DFT results

In the lab, RbCl (Fm-3m) shows a linear thermal expansion coefficient of 36 10⁻⁶/K (300 K), a Grüneisen parameter of 1.48 (NaCl structure, high-temperature limit), a heat capacity of 52 J/(mol K) and a standard entropy of 95.9 J/(mol K) (B1, 298.15 K). At the PET-OMAD-S (machine-learned potential) level, rock salt rubidium chloride (RbCl) shows an isotropically averaged linear thermal expansion coefficient (TEC) at room temperature of 37.81 ×10⁻⁶ K⁻¹, a Grüneisen parameter at room temperature of 1.581, an isobaric heat capacity at room temperature of 51.66 J/(mol K) and a standard entropy at 298.15 K of 95.96 J/(mol K).
In experiments on Ru (P63/mmc) at ambient pressure, the standard entropy is 6.82 cal/(mol K) (298 K, low-temperature calorimetry). At the PBEsol level, Ru (ruthenium) (at p = 6 GPa) shows a standard entropy at 298.15 K of 26.65 J/(mol K).